{"formula": "Na2InCl5", "sg": "Cmcm", "xc": "hybrid DFT (HSE06)", "calculated direct band gap [eV]": 4.35, "calculated Eg (with SOC) [eV]": 4.24}
{"formula": "Rb₄GeP₄S₁₂", "sg": "C2/c", "xc": "r2SCAN+rVV10", "calculated direct band gap [eV]": 2.46}
{"formula": "CoSbSe", "sg": "Pbca", "xc": "hybrid DFT (HSE06)", "calculated direct band gap [eV]": 1.11}
{"formula": "vanadyl arsenate (VO(AsO₄))", "sg": "Cc", "xc": "hybrid DFT (HSE06)", "calculated direct band gap [eV]": 3.67, "calculated Eg (with SOC) [eV]": 3.67}
{"formula": "cesium tin iodide (CsSnI₃)", "sg": "Pnma", "case": "on the r2SCAN+rVV10 structure", "xc": "HISS", "remark": "it relaxed far from the starting structure", "calculated direct band gap [eV]": 1.17}
{"formula": "BiAl₃GaInSb₄", "sg": "R3m", "xc": "HSE06+D3", "calculated direct band gap [eV]": 0.84, "crystallographic density Dx [g/cc]": 5.40, "E_compound − E_competing phases [meV/atom]": 41}
{"formula": "Ba2BiNbO6", "sg": "R-3", "xc": "hybrid DFT (HSE06)", "calculated direct band gap [eV]": 3.14, "measured": "Ba2BiNbO6 (double perovskite, R-3): smallest direct gap 3.24 eV (film, UV-vis transmission and reflection)"}
{"formula": "La2TaVN5", "sg": "P21", "xc": "hybrid DFT (HSE06)", "calculated direct band gap [eV]": 0.17}
{"formula": "Zn₂CuCa₂As₃", "sg": "P6₃/mmc", "xc": "hybrid DFT (HSE06)", "calculated direct band gap [eV]": 0.83, "calculated Eg (with SOC) [eV]": 0.78}
{"formula": "NaSbBr₂Cl₄", "sg": "P4₂/m", "xc": "r2SCAN+rVV10", "calculated direct band gap [eV]": 2.04, "calculated Eg (with SOC) [eV]": 1.93}
{"formula": "Si₂OF₆", "sg": "R-3", "xc": "hybrid DFT (HSE06)", "calculated direct band gap [eV]": 9.50}
{"formula": "ZnMg₂P₂", "sg": "P3m1", "xc": "hybrid DFT (HSE06)", "calculated direct band gap [eV]": 2.21, "calculated Eg (with SOC) [eV]": 1.64}
{"formula": "CsH₄I₃", "sg": "C2/m", "xc": "r2SCAN+rVV10", "calculated direct band gap [eV]": 2.14, "calculated Eg (with SOC) [eV]": 1.70}
{"formula": "Cd₂KCsP₂", "sg": "P-3m1", "xc": "r2SCAN+rVV10", "calculated direct band gap [eV]": 0.75}
{"formula": "Cu₂K₆O₅", "sg": "C2/m", "xc": "hybrid DFT (HSE06)", "calculated direct band gap [eV]": 2.81}
{"formula": "Pu₂Cs₃Br₅Cl₂", "sg": "I4/mmm", "xc": "hybrid DFT (HSE06)", "calculated direct band gap [eV]": 0.86}
{"formula": "CdHgTeS", "sg": "R3m", "xc": "HSE06+D3", "calculated direct band gap [eV]": 0.37, "crystallographic density Dx [g/cc]": 6.80, "E_compound − E_competing phases [meV/atom]": 82}
{"formula": "CaB₂S₃O₁₃", "sg": "P2₁/m", "xc": "hybrid DFT (HSE06)", "calculated direct band gap [eV]": 8.62, "calculated Eg (with SOC) [eV]": 8.58}
{"formula": "HfCa₆O₈", "sg": "Fm-3m", "xc": "hybrid DFT (HSE06)", "calculated direct band gap [eV]": 5.85, "crystallographic density Dx [g/cc]": 4.19, "E_compound − E_competing phases [meV/atom]": 3}
{"formula": "MnWO₇Se", "sg": "P2₁/c", "xc": "HSE06+D3", "calculated direct band gap [eV]": 2.82, "crystallographic density Dx [g/cc]": 6.07}
{"formula": "BeCu₂SiTe₄", "sg": "I-42m", "xc": "hybrid DFT (HSE06)", "calculated direct band gap [eV]": 1.07, "calculated Eg (with SOC) [eV]": 0.60, "calculated Eg^dir (with SOC) [eV]": 0.83}
{"formula": "PbP7", "sg": "P21/c", "xc": "hybrid DFT (HSE06)", "calculated direct band gap [eV]": 1.70, "calculated Eg (with SOC) [eV]": 1.21, "calculated Eg^dir (with SOC) [eV]": 1.54}
{"formula": "ZrBaN₂", "sg": "P4/nmm", "xc": "hybrid DFT (HSE06)", "calculated direct band gap [eV]": 2.10, "calculated Eg (with SOC) [eV]": 2.04, "crystallographic density Dx [g/cc]": 5.88, "E_compound − E_competing phases [meV/atom]": -135, "measured": "smallest direct gap 1.99 eV (298 K, diffuse reflectance), band gap 1.97 eV (polycrystal, optical absorption edge)"}
{"formula": "Ge3N4", "sg": "R3c", "xc": "hybrid DFT (HSE06)", "calculated direct band gap [eV]": 3.57}
{"formula": "Fe10O9F11", "sg": "Pm", "xc": "hybrid DFT (HSE06)", "calculated direct band gap [eV]": 1.75}
{"formula": "Be₂SiAs₂Te", "sg": "I-4m2", "xc": "hybrid DFT (HSE06)", "calculated direct band gap [eV]": 1.62, "calculated Eg (with SOC) [eV]": 1.25}
{"formula": "Sr6Rh5O15", "sg": "R32", "xc": "hybrid DFT (HSE06)", "calculated direct band gap [eV]": 1.54}
{"formula": "InF₂", "sg": "C2/c", "xc": "hybrid DFT (HSE06)", "calculated direct band gap [eV]": 1.92, "calculated Eg (with SOC) [eV]": 1.92}
{"formula": "V5Te4", "sg": "C2/m", "xc": "hybrid DFT (HSE06)", "calculated direct band gap [eV]": 0.29}
{"formula": "SrAg2Se2", "sg": "R-3m", "xc": "DFT (r2SCAN)", "calculated direct band gap [eV]": 0.38}
{"formula": "C₁₈H₂₀N₂", "sg": "P2₁/c", "xc": "hybrid DFT (HSE06)", "calculated direct band gap [eV]": 4.34, "calculated Eg (with SOC) [eV]": 4.31}
{"formula": "C2H8INS", "sg": "P21/c", "xc": "hybrid DFT (HSE06)", "calculated direct band gap [eV]": 5.12, "calculated Eg (with SOC) [eV]": 4.94, "calculated Eg^dir (with SOC) [eV]": 4.94}